DFT results

We ran PBEsol+DMFT on a (100) film of Ti2In5 (about 10 Å thick) and found that its electronic heat capacity coefficient γ is 21.616 mJ/(mol K²).
We ran r²SCAN on Pa₂RhC₂ in I4/mmm, tetragonal and found that its energy above hull is 0.0 meV/atom, its cohesive energy is 7.39 eV/atom, its states at Fermi level is 0.52 per eV per atom, its unenhanced Sommerfeld coefficient is 6.10 mJ/(mol K²), its density is 12.36 g/cm³ and its formation energy with spin-orbit coupling is -0.748 eV/atom.
We ran r²SCAN+rVV10 on Ba₁₁Sb₁₀ in Immm, orthorhombic and found that its energy above hull is 0.0 meV/atom, its cohesive energy is 3.76 eV/atom, its states at Fermi level is 0.03 per eV per atom, its unenhanced Sommerfeld coefficient is 1.3 mJ/(mol K²), its density is 5.50 g/cm³ and its formation energy with spin-orbit coupling is -1.265 eV/atom.
When MoCoPd₃P₅ in P2₁, monoclinic is calculated with a learned potential, harmonic, at constant volume, without any electrons' part, on a structure that the potential relaxed and DFT didn't, the harmonic heat capacity at 298 K by a learned potential is 217 J/(mol K).
We ran r²SCAN on MnFeB3 in Cmcm and found that its vibrational entropy (50 K) is 1.5 J/(mol K), its vibrational entropy (100 K) is 11.0 J/(mol K), its vibrational entropy (200 K) is 40.0 J/(mol K), its vibrational entropy (298 K) is 69.0 J/(mol K), its vibrational entropy (600 K) is 138.0 J/(mol K) and its vibrational entropy (1000 K) is 197.0 J/(mol K).
We ran r²SCAN+rVV10 on W₃MoSe₂S₆ in P3m1, trigonal and found that its isochoric heat capacity (50 K) is 42 J/(mol K), its isochoric heat capacity (100 K) is 119 J/(mol K), its isochoric heat capacity (200 K) is 220 J/(mol K), its isochoric heat capacity (298 K) is 258 J/(mol K), its isochoric heat capacity (600 K) is 288 J/(mol K) and its isochoric heat capacity (1000 K) is 295 J/(mol K).
We ran a learned potential, harmonic, on a structure that the potential relaxed and DFT didn't on Sc₂SiO₅ in C2/c, monoclinic and found that its ratio of the lowest phonon gap's upper edge to its lower (1 if there is no gap) by a learned potential is 1.12, its zero-point energy by a learned potential is 85.7 meV per atom and its vibrational entropy at 298 K by a learned potential is 112.0 J/(mol K).
We ran r²SCAN on Ca₂Pt₃Al₉ in Cmcm, orthorhombic and found that its energy above hull is 0.0 meV/atom, its cohesive energy is 4.69 eV/atom, its states at Fermi level is 0.15 per eV per atom, its unenhanced Sommerfeld coefficient is 5.0 mJ/(mol K²), its density is 6.36 g/cm³ and its formation energy with spin-orbit coupling is -0.865 eV/atom.
When LaYRhPd in Amm2, orthorhombic is calculated with r²SCAN, the energy above hull is 31 meV/atom, the cohesive energy is 5.23 eV/atom, the states at Fermi level is 0.60 per eV per atom, the unenhanced Sommerfeld coefficient is 5.68 mJ/(mol K²) and the density is 7.88 g/cm³.
We ran r²SCAN, harmonic on Ba₂Ta₂O₇ in Cmcm, orthorhombic and found that its ratio of the lowest phonon gap's upper edge to its lower (1 if there is no gap) by r2SCAN is 1.04, its zero-point energy by r2SCAN is 59.3 meV per atom and its vibrational entropy at 298 K by r2SCAN is 258 J/(mol K).
When VIr5 in Amm2 is calculated with PBEsol+DMFT, the electronic heat capacity coefficient γ is 12.564 mJ/(mol K²).
When ZrMnP in P6̄2m, hexagonal is calculated with r²SCAN, the energy above hull is 30 meV/atom, the cohesive energy is 5.17 eV/atom, the states at Fermi level is 0.49 per eV per atom, the unenhanced Sommerfeld coefficient is 3.48 mJ/(mol K²) and the density is 6.41 g/cm³.
When TiCr₂AlC₂ in P6₃/mmc, hexagonal is calculated with PBEsol+DMFT, the electronic heat capacity coefficient γ is 17.208 mJ/(mol K²).
When Co₄GaGe₃ in R3, rhombohedral is calculated with r²SCAN, harmonic, at constant volume, the harmonic heat capacity at 298 K by r2SCAN is 184.0 J/(mol K).
When CaMgRh in P6̄2m, hexagonal is calculated with r²SCAN, the energy above hull is 20 meV/atom, the cohesive energy is 3.46 eV/atom, the states at Fermi level is 0.41 per eV per atom, the unenhanced Sommerfeld coefficient is 2.91 mJ/(mol K²) and the density is 4.43 g/cm³.
We ran PBEsol+DMFT at 600 K with a fixed double counting, paramagnetic on La₃Ni₂B₂N₃ in I4/mmm, tetragonal (double counting: fixed, bands: pbesol, kelvin: 600) and found that its paramagnet's gap by DMFT is 0.0 eV, its mass enhancement by DMFT is 1.09, its electronic heat capacity coefficient γ by DMFT, per formula unit is 9.1 mJ/(mol K²), its paramagnet's largest lasting local moment along one axis by DMFT is 0.06 μB and its largest instantaneous local moment along one axis by DMFT is 1.02 μB. Experiment gives La3Ni2B2N3 (I4/mmm) a band gap of 0 eV (a metal, no gap) and a Sommerfeld coefficient of 26 mJ/(mol K²) (roughly, with some nitrogen vacancies, from the low-temperature heat capacity, on a polycrystal).
We ran PBEsol+DMFT on the Mn₃Ir (111) surface in Pm3̄m, cubic (d_slab = 8.2 Å) and found that its electronic heat capacity coefficient γ is 22.816 mJ/(mol K²).
We ran a learned potential, harmonic, at constant volume, without any electrons' part, on a structure that the potential relaxed and DFT didn't on SrRuO₄ in I4₁/a, tetragonal and found that its harmonic heat capacity at 298 K by a learned potential is 118.8 J/(mol K).
When Y₄ZrRh₅ in P4/mmm, tetragonal is calculated with r²SCAN, the energy above hull is 7 meV/atom, the cohesive energy is 5.80 eV/atom, the states at Fermi level is 0.51 per eV per atom, the unenhanced Sommerfeld coefficient is 12.1 mJ/(mol K²) and the density is 8.18 g/cm³.
When zeta phase FeZn₁₃ is calculated with r²SCAN, the energy above hull is 0.0 meV/atom, the cohesive energy is 1.71 eV/atom, the states at Fermi level is 0.23 per eV per atom, the unenhanced Sommerfeld coefficient is 7.6 mJ/(mol K²) and the density is 7.62 g/cm³. In experiments on it, the density is 7.18 g/cm³ (monoclinic).
When CrRh₆Sn in P4/mmm, tetragonal is calculated with PBEsol+DMFT, the electronic heat capacity coefficient γ is 21.208 mJ/(mol K²).
We ran PBEsol+DMFT on Pd₈Ga in I4/mmm, tetragonal and found that its electronic heat capacity coefficient γ is 25.200 mJ/(mol K²).
When A15 Nb₃In is calculated with PBEsol+DMFT, the electronic heat capacity coefficient γ is 19.640 mJ/(mol K²).
When Ba7Ti2Ta4O21 in R-3m is calculated with r²SCAN, the vibrational entropy (50 K) is 65 J/(mol K), the vibrational entropy (100 K) is 228 J/(mol K), the vibrational entropy (200 K) is 541 J/(mol K), the vibrational entropy (298 K) is 789 J/(mol K), the vibrational entropy (600 K) is 1312 J/(mol K) and the vibrational entropy (1000 K) is 1727 J/(mol K).